Calculated properties

Crystal, Symmetry, Case, Method, Volume [A^3/atom], measured
YRu2Ge2, I4/mmm, -, r²SCAN, 17.6, volume 17.56 Å³/atom (diffraction)
cubic AlP, -, biaxially strained by -1% in the (001) plane, GFN1-xTB (tight binding), 21.3, -
As2Te6Cl4, C2, -, r2SCAN+D4, 35.1, -
TaVN, P3m1, -, LDA, 11.6, -
Sr5CaAl2O8F2, Fmm2, -, r²SCAN, 13.8, -
CaFeSiO5, C2/c, -, r²SCAN, 11.0, -
Rb2KScBr6, Fm-3m, -, r2SCAN+rVV10, 36.2, -
AlSbO4, Cmmm, -, PBE, 10.6, -